Calculated properties

Cu₃IrNi₁₂ [P4/mmm, No. 123] by DFT-r2SCAN → E above hull 42 meV/atom, E_coh per atom 4.63 eV per atom, density of states at the Fermi level 0.79 per eV per atom, bare linear specific-heat coefficient γ_b 29.8 mJ/(mol K²), ρ_calc 10.32 g/cc, SOC-corrected formation energy 0.037 eV per atom
Na3SbSe3 [P213] by r2SCAN+rVV10 → C_v(50 K) 77.0 J/(mol K), C_v(100 K) 133.0 J/(mol K), C_v(200 K) 161.7 J/(mol K), C_v(298 K) 168.7 J/(mol K), C_v(600 K) 172.9 J/(mol K), C_v(1000 K) 174.3 J/(mol K)
amorphous 53HfO₂–47SiO₂ (mol%) by r2SCAN+rVV10 (remark: a learned potential made the glass) → vibrational entropy S_vib at 300 K 2.10 k_B per atom, zero-point energy (ZPE) 84.7 meV/atom
Ti₆MgS₁₂ [C2/m, No. 12] by DFT-r2SCAN → E above hull 1 meV/atom, E_coh per atom 4.99 eV per atom, density of states at the Fermi level 0.48 per eV per atom, bare linear specific-heat coefficient γ_b 21.3 mJ/(mol K²), ρ_calc 3.11 g/cc
Ga₄Mn [Im-3m, No. 229] by PBEsol+DMFT → Sommerfeld coefficient γ 18.670 mJ/(mol K²); vs experimental value: Sommerfeld coefficient = 9.15 mJ/(mol K²) (at low temperatures, by relaxation calorimetry, on several crystals glued together)
Co₉CeGe₄ [I4/mcm, No. 140] by DFT-r2SCAN → E above hull 31 meV/atom, E_coh per atom 4.62 eV per atom, density of states at the Fermi level 0.68 per eV per atom, bare linear specific-heat coefficient γ_b 22.4 mJ/(mol K²), ρ_calc 8.63 g/cc
AlZnY [C2/m, No. 12] by DFT-r2SCAN → E above hull 2 meV/atom, E_coh per atom 3.58 eV per atom, density of states at the Fermi level 0.45 per eV per atom, bare linear specific-heat coefficient γ_b 3.15 mJ/(mol K²), ρ_calc 4.91 g/cc
FeIr3Ga2 [P4/mmm] by DFT-r2SCAN → E above hull 17 meV/atom, E_coh per atom 5.65 eV per atom, density of states at the Fermi level 0.24 per eV per atom, bare linear specific-heat coefficient γ_b 3.42 mJ/(mol K²), ρ_calc 15.57 g/cc, SOC-corrected formation energy -0.340 eV per atom
Ba5Si6 [Cmmm] by DFT-r2SCAN → E above hull 13 meV/atom, E_coh per atom 3.98 eV per atom, density of states at the Fermi level 0.45 per eV per atom, bare linear specific-heat coefficient γ_b 11.8 mJ/(mol K²), ρ_calc 4.35 g/cc
PdEuP [P6₃/mmc, No. 194] by DFT-r2SCAN → E above hull 0.0 meV/atom, E_coh per atom 4.44 eV per atom, density of states at the Fermi level 1.26 per eV per atom, bare linear specific-heat coefficient γ_b 8.88 mJ/(mol K²), ρ_calc 7.76 g/cc
Al₃PtCa₃Si₂ [P-62m, No. 189] by DFT-r2SCAN → E above hull 18 meV/atom, E_coh per atom 4.28 eV per atom, density of states at the Fermi level 0.34 per eV per atom, bare linear specific-heat coefficient γ_b 7.29 mJ/(mol K²), ρ_calc 4.19 g/cc, SOC-corrected formation energy -0.715 eV per atom
Sn₃Rh₄As [Pm, No. 6] by DFT-r2SCAN → E above hull 33 meV/atom, E_coh per atom 4.80 eV per atom, density of states at the Fermi level 0.48 per eV per atom, bare linear specific-heat coefficient γ_b 9.04 mJ/(mol K²), ρ_calc 9.81 g/cc, SOC-corrected formation energy -0.497 eV per atom
Cu₅MgS₅Se [P3m1, No. 156] by PBEsol+DMFT → Sommerfeld coefficient γ 20.26 mJ/(mol K²)
CrCe₂Cs₂Se₆ [C2/m, No. 12] by r2SCAN+rVV10 → E above hull 82 meV/atom, E_coh per atom 4.35 eV per atom, density of states at the Fermi level 0.96 per eV per atom, bare linear specific-heat coefficient γ_b 25.0 mJ/(mol K²), ρ_calc 4.86 g/cc
SrCuSi [P-6m2] by DFT-r2SCAN → E above hull 36 meV/atom, E_coh per atom 3.83 eV per atom, density of states at the Fermi level 0.50 per eV per atom, bare linear specific-heat coefficient γ_b 3.54 mJ/(mol K²), ρ_calc 4.39 g/cc
InRh₂Li [Fm-3m, No. 225] by PBEsol+DMFT → Sommerfeld coefficient γ 5.772 mJ/(mol K²)